According to PBEsol, Mn6Co5Ge [Cmmm] has a longitudinal speed of sound in a polycrystal of 6.423 km/s, a transverse speed of sound in a polycrystal of 3.550 km/s and an elastic Debye temperature of 521.4 K.
According to r2SCAN, La2Pd4InAl [#164] has a bulk modulus of 88 GPa.
According to r2SCAN+rVV10, TiNb3Te6 [#182] has a magnetic moment of 0.11 μB per atom.
According to HSE06, Ba4Nb2O9 [P-6] has a calculated band gap of 5.01 eV.
According to r2SCAN+rVV10, amorphous Sb23Se51S26 has a density of 4.294 g/cm³ and a mean bond length of 2.470 Å.
At the r2SCAN+SOC level, YRhGe2 [#71] (remark: The undoped crystal's own electrons and holes change the coefficient by 10 μV/K or more up to 10²¹ per cm³ at 300 K, up to 10²¹ at 600 K and up to 10²¹ at 900 K, and the second set's often at heavier doping and lower temperature too. Those values, of which some even have their sign reversed, hang on the overlap, and on giving electrons and holes the same relaxation time) shows a undoped Seebeck coefficient (300 K) of -3 μV/K, a undoped Seebeck coefficient (600 K) of -5 μV/K and a undoped Seebeck coefficient (900 K) of -7 μV/K.
At the r2SCAN level, Sr3EuRhO6 [#167] shows a rms displacement at 298 K (O, c) of 0.076 Å and a rms displacement at 298 K (O, perpendicular to c) of 0.086 Å.
At the r2SCAN level, a neutral Ni monovacancy (site 2 of 4) in TiNi9Zn2 [#123] (48 atoms per supercell) shows a mean outward shift of the defect site's first shell of neighbours of -0.020 Å and a largest shift of a host atom of 0.072 Å.
According to r2SCAN, Ba3Pt4Zn4 [#217] has a permittivity at 633 nm (ε1) of 8.8 and a permittivity at 633 nm (ε2) of 16.
According to r2SCAN+rVV10, NaTlReCl6 [#163] has a mean Bader basin volume (Na) of 9.2 Å³, a mean Bader basin volume (Tl) of 32.2 Å³, a mean Bader basin volume (Re) of 13.4 Å³ and a mean Bader basin volume (Cl) of 32.5 Å³.
According to r2SCAN, Ce8FeS17 [#12] has a nearest neighbours (Fe–S) of 2.35 Å and a nearest neighbours (Ce–S) of 2.75 Å.
According to r2SCAN, Li2TlAgCl6 [#146] has a formation energy of -1.30 eV per atom.
According to r2SCAN+rVV10 with HSE06 band edges, Mo0.5W0.5Se2 on MoSSe (remark: this method failed a lab check: barrier for holes) has a hole barrier from the lower sheet into the upper of -0.160 eV.
At the QSGW with the vertex level, 1T-ZrS2 (at the r2SCAN+rVV10 geometry) shows a calculated band gap of 1.95 eV. Experiment gives it a band gap of 1.82 eV.
At the r2SCAN level, MgTi2FeIr2Al2 [#115] shows a mean Bader charge (Mg) of 1.56 e, a mean Bader charge (Ti) of 1.36 e, a mean Bader charge (Fe) of -0.43 e, a mean Bader charge (Ir) of -3.55 e and a mean Bader charge (Al) of 1.62 e.
At the PBEsol level, CsRbAuCl [#160] (remark: without LO-TO splitting) shows a highest zone-center phonon of 114 cm⁻¹.
According to r2SCAN+U+rVV10, Cu2PuCl8 [#2] has a mean Bader basin volume (Cu) of 11.1 Å³, a mean Bader basin volume (Pu) of 17.9 Å³ and a mean Bader basin volume (Cl) of 28.9 Å³.
According to PBEsol, La3AgSn3 [#12] has a volume of 28.5 Å³ per atom.
At the r2SCAN+rVV10 level, Sr3InO [C2/c] shows a quadrupole coupling size (O) of 1.35 MHz and a highest NQR line (O) of 0.405 MHz.
At the r2SCAN level, a film of Nb3Be on amorphous HfSiO4 (remark: a learned potential made the glass; this method failed a lab check: effective work function on HfO₂) shows an effective work function of 4.13 eV.
At the HSE06 level, HgBiAs [#160] shows a calculated band gap of 0.00 eV.
At the r2SCAN level, the Ag 3d XPS peak of coldwellite (Pd3Ag2S) (reference: silver, in space group 225) shows a binding energy from the Fermi level of 368.12 eV, a binding energy shift of -0.18 eV, an initial state part of the shift of -0.46 eV and a screening part of the shift of 0.28 eV.
At the HSE06 level, SrRu2O6 [#162] (remark: doubtful: the cells may be in different spin or electronic states, so their differences needn't come from the stated change) shows a calculated widest gap near the Fermi level of 0.266 eV. Measurements on it find a band gap of 0.4 eV (single crystal, 10 K, Ru L3 RIXS).
According to HSE06, a Zr dopant on a La site in BaLaAgSe2S [#63] (remark: further charges may be stable) has a transition level above valence band (+1/0) of 2.00 eV and a transition level below conduction band (+1/0) of 0.31 eV.